Calculated properties

| Crystal | Space group | Case | Theory | Remark | Result | experiment |
|---|---|---|---|---|---|---|
| Y2MgRu2 | I4/mmm, #139 | - | r2SCAN, for the best-conducting or the mean polarisation | above a zero of ε1 at 1.61 eV that is too damped to count | energy of the lowest plasmon for the best-conducting or the mean polarisation 11.17 eV | - |
| Rb2ZnSi2O6 | C222_1, #20 | - | r2SCAN | - | density 3.88 g/cm³; energy above competing phases -25 meV/atom; cohesive energy 5.24 eV/atom | - |
| O3-NaTiO2 | R-3m | - | AM05 | - | theoretical band gap 0.00 eV | - |
| thallium indium sulfide-II | - | - | r2SCAN+rVV10 | - | electron effective mass 0.26 m_e | - |
| Zr2Mn | I4/mcm | - | PBE | - | volume 19.2 Å³/atom | - |
| Zn3STe2 | I-4m2, #119 | - | PBE | - | lowest optical phonon at the zone centre (negative if imaginary) 42.72 cm⁻¹ | - |
| zinc-blende InP | F-43m | - | PBE+D3(BJ) | - | hole mass (harmonic mean over directions) 0.120 m_e | hole mass 0.56 m_e (300 K) |
| LaCoSi3 | I4mm, #107 | (110) surface, no spin | r2SCAN | - | surface energy 1.35 J/m2 | - |
| AlPO4 | I-4 | - | r2SCAN | - | electronic permittivity by r2SCAN 2.07 | AlPO4 (P3221): electronic permittivity 2.35 (along c, optical value quoted from Weber's handbook) |
| TcI2Cl2 | P2/c, #13 | - | r2SCAN | - | volume 34.6 Å³/atom | - |
| Na3Fe4Sb4 | I4mm, #107 | - | r2SCAN | - | density 4.91 g/cm³; energy above competing phases 120 meV/atom; cohesive energy 3.04 eV/atom; states at Fermi level 0.17 per eV per atom | - |
| K2NiF4-type dicalcium germanate | - | - | AFQMC on the volume (against r2SCAN) | - | correction by AFQMC to the volume 0.5 % | - |
| HgPdS2 | C2/m | - | r2SCAN | - | magnetic moment 0.00 μB/atom | - |
| LaAsTe3 | P2_1/m, #11 | - | PBE | - | volume 31.2 Å³/atom | - |
| NaCuZrS3 | Cmcm | - | r2SCAN+rVV10 | - | static dielectric constant 35.9 | - |
| Pr3HfSb5 | P6_3/mcm, #193 | - | r2SCAN+rVV10 | - | volume 27.6 Å³/atom | - |
| CsFeF3 | C2/c, #15 | - | r2SCAN+U | - | largest atomic moment 3.46 μB; magnetisation 0.19 T; lead of parallel spins over the best other order -18 meV per magnetic atom | CsFeF3 (6H, P63/mmc): saturation moment per atom 0.28 μB |
| AlB2-type hafnium diboride | P6/mmm, #191 | +3% shear strain between [1-100] and [11-20] | r2SCAN | - | density of states within about 0.2 eV of the Fermi level 0.095 states/eV per atom; Drude plasma energy (mean over directions) 4.735 eV; resistivity times mean free path, ρλ (mean over directions) 22.41 10⁻¹⁶ Ω m²; energy relative to the unstrained cell 7.664 meV/atom; shear stress 8.326 GPa | - |
| Pr2Ti2O5S2 | I4/mmm, #139 | - | r2SCAN | without LO-TO splitting | highest zone-center phonon 889 cm-1 | - |
| Li2Mg2HgCd5 | R-3m, #166 | - | r2SCAN | - | energy above competing phases 22 meV/atom | - |
| Ag (metallic silver) | - | -2% biaxial strain in the (001) plane | PBE+D3(BJ) | - | density of states within about 0.2 eV of the Fermi level 0.262 states/eV per atom; mean Fermi velocity 14.22 10⁵ m/s; Drude plasma energy (mean over directions) 9.242 eV; Drude plasma energy (in the basal plane) 9.239 eV; Drude plasma energy (along c) 9.250 eV; resistivity times mean free path, ρλ (mean over directions) 8.378 10⁻¹⁶ Ω m² | unstrained Ag (Fm-3m): plasma energy 9.1 eV (Drude model parameter), plasma energy 9.2 eV (Drude plasma energy), plasma energy 9.1 eV (300 K, infrared Drude fit) |
| GaS (gallium monosulfide) | P6_3mc, #186 | atomically thin sheet, 1 layer | LDA | - | cleavage energy 0.17 J/m2 | - |
| Mg2Zn2Mo5N9 | P3m1, #156 | - | r2SCAN | - | density 7.42 g/cm³; energy above competing phases 34 meV/atom; cohesive energy 5.01 eV/atom; states at Fermi level 0.12 per eV per atom | - |
| TaW3 | Cmmm, #65 | - | LDA | - | density of states within about 0.2 eV of the Fermi level 0.382 states/eV per atom; mean Fermi velocity 7.853 10⁵ m/s | - |